{"formula": "InCo3Sc3Ge2", "sg": "P-62m", "case": "double counting: fixed, kelvin: 600", "xc": "PBEsol+DMFT at 600 K with a fixed double counting, paramagnetic", "DMFT gap in the paramagnetic phase [eV]": 0.0, "m*/m_band (DMFT)": 1.80, "linear specific-heat coefficient γ (DMFT, per f.u.) [mJ/(mol K²)]": 30.3, "max. long-lived local moment mz (DMFT, PM phase) [μ_B]": 0.60, "largest DMFT instantaneous on-site magnetic moment (z component) [μ_B]": 1.53}
{"formula": "CoAc2N2", "sg": "I4/mmm", "case": "double counting: following, bands: r2scan, kelvin: 600", "xc": "r2SCAN+DMFT at 600 K, paramagnetic", "DMFT gap in the paramagnetic phase [eV]": 0.0, "max. long-lived local moment mz (DMFT, PM phase) [μ_B]": 1.06, "largest DMFT instantaneous on-site magnetic moment (z component) [μ_B]": 1.61}
{"formula": "Fe6TiZrSc", "sg": "I-4m2", "case": "u: 6.2, double counting: fixed, bands: r2scan, kelvin: 600", "xc": "r2SCAN+DMFT at 600 K with U = 6.2 eV and a fixed double counting, paramagnetic", "DMFT gap in the paramagnetic phase [eV]": 0.0, "max. long-lived local moment mz (DMFT, PM phase) [μ_B]": 0.81, "largest DMFT instantaneous on-site magnetic moment (z component) [μ_B]": 1.97}
{"formula": "AlTa2HfC2", "sg": "P6_3/mmc", "xc": "PBEsol+DMFT at 600 K with a fixed double counting, paramagnetic", "DMFT gap in the paramagnetic phase [eV]": 0.0, "m*/m_band (DMFT)": 1.05, "linear specific-heat coefficient γ (DMFT, per f.u.) [mJ/(mol K²)]": 3.8, "largest DMFT instantaneous on-site magnetic moment (z component) [μ_B]": 1.65, "max. long-lived local moment mz (DMFT, PM phase) [μ_B]": 0.05}
{"formula": "Fe2ThGeC", "sg": "Cmcm", "case": "double counting: fixed, bands: r2scan, kelvin: 600", "xc": "r2SCAN+DMFT at 600 K with a fixed double counting, paramagnetic", "DMFT gap in the paramagnetic phase [eV]": 0.0, "max. long-lived local moment mz (DMFT, PM phase) [μ_B]": 0.66, "largest DMFT instantaneous on-site magnetic moment (z component) [μ_B]": 1.92}
{"formula": "Mo4Nb4Ba3K5O24", "sg": "C2", "case": "double counting: following, bands: r2scan, kelvin: 600", "xc": "r2SCAN+DMFT at 600 K, paramagnetic", "DMFT gap in the paramagnetic phase [eV]": 0.0}
{"formula": "Ni4As3SeS4", "sg": "R3", "xc": "PBEsol+DMFT at 600 K with a fixed double counting, paramagnetic", "DMFT gap in the paramagnetic phase [eV]": 0.0, "m*/m_band (DMFT)": 1.40, "linear specific-heat coefficient γ (DMFT, per f.u.) [mJ/(mol K²)]": 24.5, "largest DMFT instantaneous on-site magnetic moment (z component) [μ_B]": 1.08, "max. long-lived local moment mz (DMFT, PM phase) [μ_B]": 0.20}
{"formula": "FeV2Ti5C8", "sg": "I4/mmm", "case": "double counting: fixed, bands: pbesol, kelvin: 600", "xc": "PBEsol+DMFT at 600 K with a fixed double counting, paramagnetic", "DMFT gap in the paramagnetic phase [eV]": 0.0, "m*/m_band (DMFT)": 1.24, "linear specific-heat coefficient γ (DMFT, per f.u.) [mJ/(mol K²)]": 9.3, "max. long-lived local moment mz (DMFT, PM phase) [μ_B]": 0.38, "largest DMFT instantaneous on-site magnetic moment (z component) [μ_B]": 1.74}
{"formula": "FeCrSc2C4", "sg": "P-6m2", "case": "double counting: fixed, bands: r2scan, kelvin: 600", "xc": "r2SCAN+DMFT at 600 K with a fixed double counting, paramagnetic", "DMFT gap in the paramagnetic phase [eV]": 0.0, "max. long-lived local moment mz (DMFT, PM phase) [μ_B]": 0.68, "largest DMFT instantaneous on-site magnetic moment (z component) [μ_B]": 1.96}
{"formula": "Ti2BaSb2", "sg": "I4/mmm", "case": "double counting: fixed, bands: pbesol, kelvin: 600", "xc": "PBEsol+DMFT at 600 K with a fixed double counting, paramagnetic", "DMFT gap in the paramagnetic phase [eV]": 0.0, "m*/m_band (DMFT)": 1.60, "linear specific-heat coefficient γ (DMFT, per f.u.) [mJ/(mol K²)]": 25.9, "max. long-lived local moment mz (DMFT, PM phase) [μ_B]": 0.64, "largest DMFT instantaneous on-site magnetic moment (z component) [μ_B]": 1.76}
{"formula": "nickelskutterudite (NiAs3)", "xc": "PBEsol+DMFT at 600 K with a fixed double counting, paramagnetic", "DMFT gap in the paramagnetic phase [eV]": 0.0, "m*/m_band (DMFT)": 1.15, "linear specific-heat coefficient γ (DMFT, per f.u.) [mJ/(mol K²)]": 6.9, "largest DMFT instantaneous on-site magnetic moment (z component) [μ_B]": 1.03, "max. long-lived local moment mz (DMFT, PM phase) [μ_B]": 0.11}
{"formula": "V4Mn", "sg": "I4/m", "case": "double counting: fixed, bands: r2scan, kelvin: 600", "xc": "r2SCAN+DMFT at 600 K with a fixed double counting, paramagnetic", "DMFT gap in the paramagnetic phase [eV]": 0.0, "m*/m_band (DMFT)": 1.22, "linear specific-heat coefficient γ (DMFT, per f.u.) [mJ/(mol K²)]": 15.3, "max. long-lived local moment mz (DMFT, PM phase) [μ_B]": 0.18, "largest DMFT instantaneous on-site magnetic moment (z component) [μ_B]": 1.84}
{"formula": "Pd2Ni2H", "sg": "P4/mmm", "case": "double counting: fixed, kelvin: 600", "xc": "PBEsol+DMFT at 600 K with a fixed double counting, paramagnetic", "DMFT gap in the paramagnetic phase [eV]": 0.0, "m*/m_band (DMFT)": 3.10, "linear specific-heat coefficient γ (DMFT, per f.u.) [mJ/(mol K²)]": 72.0, "max. long-lived local moment mz (DMFT, PM phase) [μ_B]": 0.60, "largest DMFT instantaneous on-site magnetic moment (z component) [μ_B]": 1.07}
{"formula": "AgPd9Ni2Te2", "sg": "P4/mmm", "case": "double counting: fixed, bands: pbesol, kelvin: 600", "xc": "PBEsol+DMFT at 600 K with a fixed double counting, paramagnetic", "DMFT gap in the paramagnetic phase [eV]": 0.0, "max. long-lived local moment mz (DMFT, PM phase) [μ_B]": 0.75, "largest DMFT instantaneous on-site magnetic moment (z component) [μ_B]": 1.06}
{"formula": "Cr2CdSe4 spinel", "xc": "r2SCAN+DMFT at 600 K with a fixed double counting, paramagnetic", "DMFT gap in the paramagnetic phase [eV]": 1.2, "largest DMFT instantaneous on-site magnetic moment (z component) [μ_B]": 3.41, "max. long-lived local moment mz (DMFT, PM phase) [μ_B]": 3.20, "experiment": "band gap = 1.3 eV (300 K)"}
{"formula": "Ni4Co2N", "sg": "Cmmm", "case": "double counting: fixed, bands: r2scan, kelvin: 600", "xc": "r2SCAN+DMFT at 600 K with a fixed double counting, paramagnetic", "DMFT gap in the paramagnetic phase [eV]": 0.0}